DFT results

Q: What does r2SCAN+rVV10 with HSE06 band edges give for a film of AgGaS2(103) [I-42d] on CuGaSe2(103) [I-42d], coincidence cell 2 (remark: not checked against measurements)?
A: The valence band lineup (AgGaS2 measured from CuGaSe2) is -0.77 eV and the conduction band lineup (AgGaS2 measured from CuGaSe2) is 0.13 eV.

Q: What does HSE06 give for CePt2Si2 (P4/nmm)?
A: The calculated energy gap is 0.00 eV.
Experiment gives it a band gap of 0 eV (CaBe2Ge2 type, a metal, no gap).

Q: What does r2SCAN give for ThB12 (Fm-3m)?
A: The net magnetic moment μ is 0.00 μB per atom.

Q: What does r2SCAN give for PmAsO4 (I4_1/amd) (remark: 4f levels left out)?
A: The energy above hull (E_hull) is 0.0 meV/atom and the crystal density is 5.59 g cm⁻³.

Task: estimate the r2SCAN result for Na4Tl3InO8 (R-3m).
Answer: number of 6s electrons per thallium atom in filled states 0.8, normalized first moment of the occupied Tl 6s projected density of states about the VBM -4.94 eV, number of 6p electrons per thallium atom in filled states 0.8, normalized first moment of the occupied Tl 6p projected density of states about the VBM -2.50 eV, number of 5s electrons per indium atom in filled states 0.6 and normalized first moment of the occupied In 5s projected density of states about the VBM -4.13 eV

Task: estimate the PBEsol result for TlYbSe2 (P6_3/mmc).
Answer: frequency of the lowest Γ-point optical mode (negative values denote imaginary frequencies) 32.58 cm⁻¹, average electronic part of the relative permittivity 8.735 and directionally averaged long-wavelength refractive index 2.956

Q: What does r2SCAN+rVV10 give for Pr2Cd3Sb4 (Cmc2_1)?
A: The volume per atom is 27.4 Å^3/atom.

Q: What does r2SCAN+rVV10 give for Mn2Mo3O8 (P63mc)?
A: The volume per atom is 11.3 Å^3/atom.
When it is measured, the volume is 11.50 Å³/atom (diffraction).

Q: What does MACE-MPA-0 (machine-learned potential) give for GePb3 (Pmmn)?
A: The B0 is 28 GPa.

Task: estimate the r2SCAN+rVV10 with HSE06 band edges result for a N dopant on a S site in AgBiP2S6 (P-1) (Wyckoff position 2i (0.32, 0.3, 0.03), at the chemical potential limit that most favours the defect) (remark: further charges may be stable).
Answer: formation energy (EF = Eg/2) 1.89 eV

Q: What does r2SCAN give for La3Ru2Ge4 (C2/m)?
A: The L* (CIELAB colour) is 73, the a* (CIELAB colour) is 1, the b* is 0.00 and the CIELAB chroma C* is 1.

Task: estimate the r2SCAN+rVV10 result for C2H6ClCuSe (P2_1/c).
Answer: G-modulus 7.3 GPa, elastic modulus 19.0 GPa, transverse contraction ratio 0.29, crystal density 2.71 g cm⁻³, hydrostatic bulk modulus 14.8 GPa and universal anisotropy factor AU 1.3

Task: estimate the r2SCAN with HSE06 band edges result for a vacancy on the O sublattice in Lu2WO6 (P2_12_12_1) (at (0.09, 0.84, 0.03), Wyckoff 4a).
Answer: (1+/2+) level relative to the valence band maximum 3.88 eV, (1+/2+) level's depth below the conduction band minimum 1.08 eV, (0/1+) level relative to the valence band maximum 3.92 eV, (0/1+) level's depth below the conduction band minimum 1.05 eV, (1-/0) level relative to the valence band maximum 4.43 eV and (1-/0) level's depth below the conduction band minimum 0.53 eV

Task: estimate the dielectric-dependent PBE0 result for the interface between amorphous Al0.9Ta0.1O1.6 and InP (remark: a learned potential made the glass; this method failed its lab check).
Answer: calculated dielectric film band gap (Eg) 7.156 eV

Q: What does r2SCAN give for LaScMgGa (F-43m)?
A: The D(EF) is 0.69 per eV per atom.

Q: What does r2SCAN give for SrCaYRuO6 (Pc)?
A: The site-averaged Ru spin moment (incl. induced contributions) is 2.92 Bohr magnetons.

Task: estimate the r2SCAN+U result for Cu3(PO4)2 (R3).
Answer: formation energy -1.68 eV per atom
Experiment gives Cu3(PO4)2 (P-1) a formation enthalpy of -2231.4 kJ/mol (298 K).

Task: estimate the PBEsol result for Mg2PdNi (P4/mmm) (remark: without LO-TO splitting).
Answer: top zone-centre optical mode 330 cm⁻¹

Task: estimate the r2SCAN result for Ta14WIr (Cmmm).
Answer: number of 5d electrons per tantalum atom in filled states 4.0, centroid of the occupied Ta 5d PDOS (EF = 0) -1.90 eV, number of 5d electrons per tungsten atom in filled states 5.1, centroid of the occupied W 5d PDOS (EF = 0) -2.05 eV, number of 5d electrons per iridium atom in filled states 7.8 and centroid of the occupied Ir 5d PDOS (EF = 0) -3.68 eV

Q: What does r2SCAN+rVV10 give for GeOF2 (Pnna)?
A: The electric field gradient Vzz at Ge is -3.82 ×10²¹ V/m², the (Vxx − Vyy)/Vzz at the Ge site is 0.96, the Ge quadrupolar coupling magnitude is 18.1 MHz, the Ge NQR frequency ν_NQR (highest line) is 2.78 MHz, the electric field gradient Vzz at O is 11.9 ×10²¹ V/m² and the (Vxx − Vyy)/Vzz at the O site is 0.87.

Task: estimate the r2SCAN result for Au2Zn3 (Cmcm) (remark: metallic, and in good metals electrons carry most of the heat).
Answer: B/G 3.65, longitudinal wave speed cL 3.66 km s⁻¹, transverse sound velocity 1.64 km s⁻¹, Debye-averaged speed of sound 1.85 km s⁻¹, Debye temp. 222 K and minimum lattice thermal conductivity 0.63 W/(m·K)

Task: estimate the r2SCAN+rVV10 result for CuMg2GaSe4 (I-42m).
Answer: calculated energy gap 1.45 eV

Q: What does HSE06 + spin-orbit coupling give for AlGaAs (50% Al)/Al0.5625Ga0.4375As0.625P0.375 (substrate: GaAs(110))?
A: The conduction band lineup (Al0.5625Ga0.4375As0.625P0.375 measured from Al0.5Ga0.5As) is -0.134 eV, the valence band lineup (Al0.5Ga0.5As measured from Al0.5625Ga0.4375As0.625P0.375) is 0.163 eV, the calculated band gap of Al0.5Ga0.5As is 1.943 eV and the calculated band gap of Al0.5625Ga0.4375As0.625P0.375 is 1.971 eV.

Task: estimate the PBEsol result for Cs2Al2As2S (C2/m) (under 8 GPa pressure).
Answer: frequency of the lowest Γ-point optical mode (negative values denote imaginary frequencies) 60.07 cm⁻¹